M-GdNbO4; GGA-PBEsol; highest polar longitudinal frequency: 818 cm-1
Ti4VSe8 (C2/m, #12); r²SCAN; net magnetic moment: 0.00 μB per atom
NiPt (Pmma, #51); r²SCAN; magnetisation: 0.60 T; spin polarisation at Fermi level: -65 % [experiment: Ni0.5Pt0.5 (alloy, Fm-3m): saturation moment per atom = 0.22 μB (average moment per atom)]
Ba3AlO (Pm-3m, #221); r²SCAN; volume: 32.8 Å³ per atom
Ba6NiAg (P-31c); r²SCAN; nearest neighbours (Ba–Ni): 3.12 Å; nearest neighbours (Ba–Ag): 3.37 Å
Mg30ZnTiO32 (P4/mmm, #123); r²SCAN+U; field gradient Vzz (Zn): 0.41 ×10²¹ V/m²; field gradient's asymmetry (Zn): 0.08; quadrupole coupling size (Zn): 1.22 MHz; highest NQR line (Zn): 0.366 MHz; field gradient Vzz (Ti): 5.78 ×10²¹ V/m²; field gradient's asymmetry (Ti): 0.13
ScGaS2 (P63/mmc, #194); r²SCAN; formation energy: -1.41 eV per atom
In6GaBi4 (P-6m2, #187); r²SCAN+rVV10; plasma frequency: 4.37 eV; rms Fermi velocity: 6.98 ×10⁵ m/s; resistivity times mean free path: 20.1 ×10⁻¹⁶ Ω m²; lowest plasma frequency: 3.71 eV; highest plasma frequency: 5.45 eV; resistivity times mean free path along best axis: 13.1 ×10⁻¹⁶ Ω m²
MgAu4Sn (F-43m, #216); MACE-MPA-0 (machine-learned potential); lowest optical phonon at the zone centre (negative if imaginary): -48.18 cm⁻¹
Te2SeO7 (Pmn21); r²SCAN; net magnetic moment: 0.00 μB per atom
Ca2SeS (R-3m, #166), evaluated at temperature T = 300 K; r²SCAN; lattice thermal conductivity (a): 10 W/(m K); lattice thermal conductivity (b): 10 W/(m K); lattice thermal conductivity (c): 9.7 W/(m K)
LaNb6Sn5 (R-3m); r²SCAN; shear modulus: 69.9 GPa; Young's modulus: 178 GPa; Poisson ratio: 0.27; density: 8.33 g/cm³; hydrostatic bulk modulus: 130 GPa
stannite Cu2MgSnS4, magnesium antisite on the tin site (Mg(Sn)); r²SCAN with HSE06 band edges (remark: further charges may be stable); transition level above valence band (0/-1): 0.08 eV; transition level below conduction band (0/-1): 1.40 eV; transition level above valence band (-1/-2): 0.53 eV; transition level below conduction band (-1/-2): 0.95 eV
C34H20N2O8 (P-1, #2); r²SCAN+rVV10 shifted to the HSE06 gap; refractive index at 589 nm (at 37° from b): 1.45; refractive index at 589 nm (at 19° from a): 2.17; refractive index at 589 nm (at 17° from c): 2.64
Sr2RuSbO6 (P21/c, #14); r²SCAN; elastic constant (C46): 7.6 GPa
LiNbF6 (R-3), (10-14) surface, ending in half a plane of F over half a plane of F and LiNbF2; r²SCAN; filled surface states above valence top: 0.52 eV; empty surface states below conduction bottom: 0.14 eV; tensile surface stress averaged over directions: 0.1 N/m